Computed values

Experimentally, Y2NCl3 (C2/m) has a volume of 21.86 Å³/atom (diffraction). We ran SevenNet-l3i5+D3(BJ) (machine-learned potential) on beta-Y2NCl3 (space group C2/m) and found that its volume is 22 Å3/atom. We ran r2SCAN+rVV10 shifted to the HSE06 gap on RbTlS3 (space group P21) and found that its theoretical absorption onset relative to the band gap is 0.12 eV, its absorption threshold for vertical transitions at α = 10 μm⁻¹ is 2.35 eV, its absorption coefficient at 589 nm from direct transitions is 4.9 per μm and its ideal solar cell efficiency for a 0.5 μm thick absorber with direct absorption only is 22.2 %. We ran r2SCAN+rVV10 and r2SCAN on digallium trisulfide (Ga2S3) (space group I41md, No. 109) and found that its Fröhlich coupling constant α for holes is 1.54, its E_bind of the hole polaron is 58 meV, its hole polaron effective mass is 1.5 m_0 and its effective longitudinal optical phonon frequency is 37 meV. When Rb2NpO3 (space group Cmc21, No. 36) is calculated with DFT (r2SCAN), the valence band effective density of states N_v at room temperature is 6.6e+20 cm⁻³, the energy separation to the next valence band of the same spin is 0.34 eV and the magnitude of the VBM offset between spin channels is 2.31 eV. When InAl2As3 (space group Cc, No. 9) (at 600 K) is calculated with r2SCAN+rVV10, the 50% quantile of the κ_L-weighted phonon frequency distribution for a 100 nm grain size is 58 cm^-1 and the 90% quantile of the κ_L-weighted phonon frequency distribution for a 100 nm grain size is 153 cm^-1. We ran DFT (r2SCAN) on HfRhPdGa (space group I-4m2, No. 119) and found that its Fermi-level DOS including spin-orbit effects is 0.13 per eV per atom. When Na3GeTe3 (space group P21/c) is calculated with r2SCAN+rVV10, the vibrational free energy F_vib at T = 50 K is 19 meV per atom, the vibrational free energy F_vib at T = 100 K is 11 meV per atom, the vibrational free energy F_vib at T = 200 K is -18 meV per atom, the vibrational free energy F_vib at T = 298 K is -60 meV per atom, the vibrational free energy F_vib at T = 600 K is -231 meV per atom and the vibrational free energy F_vib at T = 1000 K is -517 meV per atom. When SiCl2 (space group C2/c) is calculated with r2SCAN with spin–orbit coupling, the valence-band spin-splitting energy is 0.00 meV, the valence-band spin-splitting constant is 0.00 eV Å, the energy separation of the spin-split conduction bands is 0.00 meV and the spin-splitting parameter α of the conduction band is 0.00 eV Å.